With hybrid DFT (HSE06), we obtain for the barium uranium bromide BaUBr₆ [Cc] a theoretical band gap of 3.04 eV.
With PBEsol+DMFT, we obtain for the scandium cobalt indium germanide Sc₃CoIn₃Ge₂ [P-62m] a theoretical band gap of 0.00 eV.
With hybrid DFT (HSE06), we obtain for the lithium scandium bismuth oxide LiSc₂BiO₆ [R3] a theoretical band gap of 3.93 eV.
With evGW0@r2SCAN, we obtain for the barium strontium lead selenide Ba₂SrPbSe₄ [P2/m] ((001) in-plane biaxial strain of +1.5%) a theoretical band gap of 3.16 eV.
Calculations on the calcium telluride CaTe [P6₃/mmc] with r2SCAN+rVV10 yield a theoretical band gap of 2.00 eV. In the lab, CaTe (Fm-3m) shows an optical gap of 4.1 eV.
Calculations on Sm3NiGaS7 [P63] with DFT (r2SCAN) (remark: 4f levels left out) yield a theoretical band gap of 1.62 eV.
With HISS+SOC, we obtain for C₁₂H₃₀I₄N₂ [C2/m] a theoretical band gap of 2.85 eV.
With hybrid DFT (HSE06), we obtain for Ag2ZnGeS4 [I-42m] a theoretical band gap of 1.73 eV. Experimentally, Ag2ZnGeS4 (I-42m) has a band gap of 2.5 eV (tetragonal).
With hybrid DFT (HSE06), we obtain for the (0 0 1) face of sodium chromium fluoride NaCrF₆ [Fm-3m] (d_slab = 12.2 Å) (remark: doubtful) a theoretical band gap of 2.35 eV.
Calculations on C₁₀H₂₄N₂O₂ [P2₁] with r2SCAN+rVV10 yield a theoretical band gap of 5.17 eV.
Calculations on C12H21F2NO3S [P21] with hybrid DFT (HSE06) yield a theoretical band gap of 5.67 eV.
With hybrid DFT (HSE06), we obtain for C₂₀H₂₄Br₂N₈O₆S₂ [P-1] a theoretical band gap of 3.19 eV.